Simulation summary

| Crystal | Symmetry | System | Theory | Remark | Result | measured |
|---|---|---|---|---|---|---|
| Nb$_{2}$AuC | R3m | - | r2SCAN meta-GGA | - | elastic constant C$_{11}$ 294 GPa; elastic constant C$_{12}$ 131 GPa; elastic constant C$_{13}$ 163 GPa; elastic constant C$_{33}$ 314 GPa; elastic constant C$_{44}$ 55.0 GPa; elastic constant C$_{14}$ 2.5 GPa | - |
| La3FeO6 | Cmc21 | - | r²SCAN+U | - | upper bound on the polarization switching barrier 206 meV per atom; polar well depth ΔE per atom (upper bound) 206 meV per atom; ideal polarisation reversal field (upper limit) 149 MV/cm; energy difference ΔE (non-polar reference minus polar structure) 206 meV per atom | - |
| B$_{5}$N$_{2}$P$_{2}$As | I$\bar{4}$m2 | - | DFT (PBEsol) | - | K$_{0}$ 205 GPa | - |
| CaO$_{2}$ | C2/c | n-type conduction | r²SCAN with spin–orbit coupling | - | S (600 K, doping 1e+18 cm⁻³) -830 μV/K; S (600 K, doping 1e+19 cm⁻³) -631 μV/K; S (600 K, doping 1e+20 cm⁻³) -433 μV/K; S (600 K, doping 1e+21 cm⁻³) -233 μV/K | - |
| Cd3Zn2S5 | I-4m2 | - | HSE06 hybrid DFT | - | calculated band gap 2.5 eV | - |
| amorphous B$_{0.7}$Si$_{0.3}$O$_{1.65}$ on GaN | - | - | r²SCAN with hybrid band edges | a learned potential made the glass | hole tunneling barrier 2.548 eV | - |
| alpha-rhombohedral B | - | absolute temperature 600 K | r2SCAN meta-GGA | - | Λ$_{median}$ of heat-carrying phonons 58 nm; median v$_{g}$ of heat-carrying phonons 8.4 km/s; τ$_{median}$ of heat-conducting phonons 6.4 ps | - |
| CsBrF$_{2}$ | Pnnm | - | DFT-LDA | - | hole conductivity effective mass (directional harmonic mean) 2.468 m_0 | - |
| monolayer PtTeSe stacked on monolayer Mo$_{0.25}$W$_{0.75}$Se$_{2}$ | - | - | r²SCAN+rVV10 | - | interlayer binding energy 16.1 meV Å⁻²; interlayer spacing 3.44 Å; interface dipole (ID) 0.109 eV | - |
| C$_{30}$H$_{16}$N$_{4}$ | P$\bar{1}$ | - | r²SCAN+rVV10 | - | E$_{f}$ 0.1 eV atom⁻¹ | - |
| Sc$_{2}$ZnGeN$_{4}$ | I$\bar{4}$ | (110) plane strained biaxially by +2.4%, remaining dimensions unchanged | HSE06 hybrid DFT | - | calculated band gap 3.9 eV | - |
| Mn$_{4}$CoGa | C2/m | - | PET-OMat-S (machine-learned potential) | - | G$_{H}$ 61.53 GPa; Young's modulus (Voigt–Reuss–Hill average) 141.6 GPa; Poisson's ratio ν$_{H}$ in the Hill approximation 0.151; v$_{L}$ (polycrystal) 4.284 km/s; aggregate shear-wave velocity V$_{S}$ 2.747 km/s; elastic-constant Debye temperature T$_{D}$ 394.3 K | - |
| C40 TaSi2 | P6422 | -1.5% biaxial strain in the (0001) plane | r2SCAN meta-GGA | - | volume per atom 14 Å^3/atom | unstrained TaSi2 (P6422): volume = 14.47 Å³/atom (diffraction) |
| Ba$_{2}$AgO$_{3}$ (001) | Immm | - | r2SCAN meta-GGA | - | γ$_{surf}$ 0.6 J m-2 | - |
| Gd$_{3}$Sb$_{5}$O$_{12}$ | I$\bar{4}$3m | - | r2SCAN meta-GGA | - | elastic constant C$_{11}$ 138 GPa; elastic constant C$_{12}$ 33.3 GPa; elastic constant C$_{44}$ 40.4 GPa | - |
| CsAgTeF6 | P1 | - | r2SCAN meta-GGA | - | E$_{f}$ -2.2 eV atom⁻¹ | - |